{"formula": "layered CoLiO₂", "case": "ε_[11̄00] = +1.2%, uniaxial", "xc": "PBEsol", "lowest optical phonon at the zone centre (negative if imaginary) [cm⁻¹]": 225.8, "mean lattice thermal conductivity at 300 K [W/(m K)]": 25.72, "lattice thermal conductivity across the c axis at 300 K [W/(m K)]": 35.26, "lattice thermal conductivity along the c axis at 300 K [W/(m K)]": 6.644, "mean lattice thermal conductivity at 300 K with a single isotope of each element [W/(m K)]": 26.14, "lab value": "unstrained CoLiO2 (R-3m): thermal conductivity 4 W/(m K) (polycrystal, 280 K, steady-state)"}
{"formula": "NaAg₂GaCl₆ (sodium silver gallium chloride)", "sg": "R3, no. 146", "xc": "PET-OMat-S (machine-learned potential)", "lowest optical phonon at the zone centre (negative if imaginary) [cm⁻¹]": 20.59}
{"formula": "SnZnS₂ (tin zinc sulfide)", "sg": "P3̄m1, no. 164", "xc": "r2SCAN", "lowest optical phonon at the zone centre (negative if imaginary) [cm⁻¹]": -102.5}
{"formula": "PdAuNiSn2", "sg": "P3m1", "case": "+1% biaxial strain in the (10-10) plane, other dimensions held", "xc": "PBEsol", "lowest optical phonon at the zone centre (negative if imaginary) [cm⁻¹]": 55.56}
{"formula": "KNa2ZnH5", "sg": "Immm", "case": "-1.5% biaxial strain in the (001) plane", "xc": "r2SCAN+D3(BJ)-ATM", "lowest optical phonon at the zone centre (negative if imaginary) [cm⁻¹]": 87.99, "mean electronic relative permittivity": 3.848, "long-wavelength refractive index (mean over directions)": 1.962}
{"formula": "Xe", "sg": "P63/mmc", "case": "at 3 GPa", "xc": "sX-LDA", "lowest optical phonon at the zone centre (negative if imaginary) [cm⁻¹]": 40.93}
{"formula": "FInMoO₄", "sg": "C2/m, no. 12", "case": "ε_[001] = +1.5%, uniaxial", "xc": "PBEsol", "lowest optical phonon at the zone centre (negative if imaginary) [cm⁻¹]": 23.55, "mean electronic relative permittivity": 3.018, "long-wavelength refractive index (mean over directions)": 1.737}
{"formula": "MgPbC4N4S4", "sg": "I-4", "case": "on the lattice of MgHgC4N4S4", "xc": "PBEsol", "lowest optical phonon at the zone centre (negative if imaginary) [cm⁻¹]": -28.71}
{"formula": "RbLiZnF₆ (rubidium lithium zinc fluoride)", "sg": "P312, no. 149", "case": "ε_[0001] = +0.75%, uniaxial", "xc": "PBEsol", "lowest optical phonon at the zone centre (negative if imaginary) [cm⁻¹]": 62.74}
{"formula": "CaPdAg4", "sg": "F-43m", "case": "+0.5% biaxial strain in the (111) plane", "xc": "r2SCAN", "lowest optical phonon at the zone centre (negative if imaginary) [cm⁻¹]": 33.50}
{"formula": "MoOBr2I2", "sg": "C2/m", "case": "+0.75% biaxial strain in the (001) plane", "xc": "rVV10", "lowest optical phonon at the zone centre (negative if imaginary) [cm⁻¹]": -99.13}
{"formula": "BaSrZn2", "sg": "P4/mmm", "xc": "PBEsol", "lowest optical phonon at the zone centre (negative if imaginary) [cm⁻¹]": 67.64, "resistivity from phonons at 300 K (in the basal plane) [μΩ cm]": 23.86, "resistivity from phonons at 300 K (along c) [μΩ cm]": 36.97, "electron-phonon coupling constant λ": 0.418, "electrons' mean free path at 300 K [nm]": 6.210}